{"formula": "Nd2Mo4O15 (P-1, 63 atoms per cell, diffraction)", "source": "experimental", "unit-cell volume": "987.3 Å³, or 15.67 Å³ per atom"}
{"formula": "Ti2Co (Ti2Ni type, Fd-3m, Z = 32, single crystal, single-crystal XRD)", "source": "experimental", "unit-cell volume": "1438 Å³, or 14.98 Å³ per atom"}
{"formula": "Cs4Sn2Au7 (R-3m, hexagonal axes, Z = 3, structure determination)", "source": "experimental", "unit-cell volume": "1186 Å³, or 30.41 Å³ per atom"}
{"formula": "CuH4C5N3O (Pnma, 56 atoms per cell, 295 K, diffraction)", "source": "experimental", "unit-cell volume": "618.6 Å³, or 11.05 Å³ per atom"}
{"formula": "SrZrO3 (cubic perovskite, Pm-3m, 5 atoms per cell, high-temperature phase, stable above 1360 K)", "source": "experimental", "unit-cell volume": "71.68 Å³, or 14.34 Å³ per atom"}
{"formula": "Si2N2O (Cmc21, Z = 4, diffraction)", "source": "experimental", "unit-cell volume": "236.3 Å³, or 11.82 Å³ per atom"}
{"formula": "TbPtIn (P-62m, 9 atoms per cell, single crystal, single-crystal X-ray diffraction)", "source": "experimental", "unit-cell volume": "193.5 Å³, or 21.50 Å³ per atom"}
{"formula": "SiO2 (P3121, 9 atoms per cell, diffraction)", "source": "experimental", "unit-cell volume": "113 Å³, or 12.55 Å³ per atom"}
{"formula": "UMo5O16 (P2, 22 atoms per cell, 293 K, diffraction)", "source": "experimental", "unit-cell volume": "294 Å³, or 13.36 Å³ per atom"}
{"formula": "SrSi2 (P4132, Z = 4, diffraction)", "source": "experimental", "unit-cell volume": "279.1 Å³, or 23.26 Å³ per atom"}
{"formula": "PuMn2 (MgCu2 type, Fd-3m, 24 atoms per cell)", "source": "experimental", "unit-cell volume": "385 Å³, or 16.04 Å³ per atom"}
{"formula": "RbH3C3SN2O3 (I41/a, Z = 16, 296 K, diffraction)", "source": "experimental", "unit-cell volume": "2837 Å³, or 13.64 Å³ per atom"}
{"formula": "Ca3PI3 (I4132, 56 atoms per cell)", "source": "experimental", "unit-cell volume": "1868 Å³, or 33.35 Å³ per atom"}
{"formula": "ZrRh3 (Cu3Au-type, Pm-3m, Z = 1, rhodium-rich end of homogeneity range)", "source": "experimental", "unit-cell volume": "58.73 Å³, or 14.68 Å³ per atom"}
{"formula": "SnTe (NaCl type, Fm-3m, 8 atoms per cell, 300 K, Te-saturated)", "source": "experimental", "unit-cell volume": "250.3 Å³, or 31.29 Å³ per atom"}
{"formula": "In2Bi (C7, P63/mmc, Z = 2)", "source": "experimental", "unit-cell volume": "172.1 Å³, or 28.68 Å³ per atom"}